Calculated properties

| Compound | Symmetry | System | Method | Cell volume per atom [A^3/atom] | experimental value |
|---|---|---|---|---|---|
| SrYMn2O6 | #31 | - | r²SCAN+U | 11 | - |
| CaRhCoP2 | #119 | at 8 GPa | PET-OMat-S (machine-learned potential) | 14 | - |
| WSeF2 | #10 | - | r²SCAN+U+rVV10 | 22 | - |
| UPt | #63 | - | r2SCAN meta-GGA | 23 | volume 21.93 Å³/atom (diffraction) |